Calculated properties

LDA predicts that K$_{2}$ZrGe$_{2}$O$_{7}$ (C2/c, no. 15) has a cell volume per atom of 13.8 Å³/atom. Experimentally, K2ZrGe2O7 (C2/c) has a volume of 14.42 Å³/atom (diffraction).
PBEsol predicts that In$_{2}$Ge$_{2}$Te$_{7}$ (C2/m, no. 12) has a cell volume per atom of 35.8 Å³/atom.
PET-OMat-S (machine-learned potential) predicts that LuPdAs (Pnma) has a cell volume per atom of 18.7 Å³/atom.
PBEsol gives ordered Sc$_{0.5}$In$_{0.5}$N (Cmmm, no. 65) (superlattice with a 1 + 1 repeat) a cell volume per atom of 15.5 Å³/atom.
r2SCAN predicts that Ca$_{2}$IrPdSn$_{4}$ (Amm2, no. 38) has a cell volume per atom of 22.7 Å³/atom.
PET-OMAD-S (machine-learned potential) gives SnCd$_{3}$S$_{4}$ (I-42m, no. 121) a cell volume per atom of 26.7 Å³/atom.
MS0 predicts that RbSc$_{2}$F$_{7}$ (Cmmm, no. 65) has a cell volume per atom of 14.6 Å³/atom.
r2SCAN+rVV10 predicts that LaCuPI (R-3m, no. 166) has a cell volume per atom of 26.4 Å³/atom.
LDA gives Ni$_{5}$Si (P-62m, no. 189) a cell volume per atom of 10.1 Å³/atom.
PBEsol gives VMo$_{2}$S$_{4}$ (C2/m, no. 12) (uniaxially strained by +2.4% along [001]) a cell volume per atom of 15.5 Å³/atom. When unstrained VMo2S4 (C2/m) is measured, the volume is 16.03 Å³/atom (diffraction).
r2SCAN gives ordered In$_{0.25}$Ga$_{0.25}$Al$_{0.5}$As$_{0.25}$P$_{0.25}$Sb$_{0.5}$ (P1, no. 1) a cell volume per atom of 26.6 Å³/atom.
r2SCAN predicts that ZrIr (Cmcm, no. 63) has a cell volume per atom of 17.7 Å³/atom. In the lab, ZrIr (Pm-3m) shows a volume of 18.26 Å³/atom (diffraction).